Calculated properties

formula & symmetry & case & measured & theory & theoretical band gap [eV] \\
\hline
Hf4SnS10 & C2/m & - & - & r2SCAN+D3(BJ) & 1.12 \\
RbAgYCl$_{5}$ & C2/c & - & - & HSE & 4.88 \\
La2Y3Au2 & C2/m & - & - & r²SCAN & 0.00 \\
CeGdO$_{3}$F & Cmme & - & - & r²SCAN & 1.75 \\
RbSn$_{2}$Br$_{5}$ & I4/mcm & - & optical gap = 3.2 eV (powder, optical spectroscopy) & r2SCAN+rVV10 & 2.54 \\
Ba$_{2}$AlCrTe$_{5}$ & Cmc2$_{1}$ & - & - & HSE & 0.75 \\
ordered ZnS$_{0.5}$Se$_{0.5}$ & P3m1 & +0.75% uniaxial strain along [0001] & - & GLLB-SC & 2.61 \\
Ba$_{2}$GeP$_{4}$ & I-42d & - & - & r²SCAN & 0.96 \\
Li4CdP2 & R-3m & - & - & HSE06@PBE & 1.21 \\
RuCoNi$_{2}$Si$_{8}$ & R-3m & -3% uniaxial strain along [1-100] & - & HSE & 0.00 \\
bcc tungsten & - & - & band gap = 0 eV (a metal, no gap) & HSE12s+SOC & 0.00 \\
CdZn$_{3}$W$_{4}$S$_{16}$ & P2 & - & - & PBE0-1/3+SOC & 0.91 \\
C$_{8}$H$_{11}$NO$_{2}$S & P-1 & - & - & HSE & 5.04 \\
2H-SiC & P63mc & +1.5% shear strain between [1-100] and [0001] & unstrained SiC (2H, P63mc): band gap = 3.2 eV & B3LYP & 3.97 \\
YCrF6 & R-3 & - & - & r2SCAN50 & 11.77 \\
fluorite calcium fluoride & - & +0.5% uniaxial strain along [111] & unstrained CaF2 (Fm-3m): band gap = 12.0 eV (approximate value) & mBJ & 10.22 \\
ordered In$_{1.5}$Al$_{0.5}$O$_{3}$ & R-3 & - & - & GW (G₀W₀@r2SCAN) & 3.81 \\
GaAl$_{4}$Sb$_{2}$As$_{3}$ & R3m & - & - & evGW@r2SCAN & 1.18 \\
Au$_{3}$InGa$_{7}$ & R-3c & - & - & r²SCAN & 0.00 \\
CaCeBr$_{6}$ & C2/m & - & - & HSE & 2.34 \\
SiO2 & C2 & -0.75% uniaxial strain along [100] & unstrained SiO2 (phase not stated): band gap = 9.0 eV (300 K) & r2SCAN+D4 & 6.54 \\
NiCuAl2 & R3m & - & - & HSE & 0.00 \\
Cd$_{2}$MgHg$_{2}$ZnS$_{6}$ & Cm & -1% biaxial strain in the (001) plane & - & SCAN & 1.13 \\
Rb(O$_{2}$)$_{3}$ & C2/c & - & - & HSE & 0.49 \\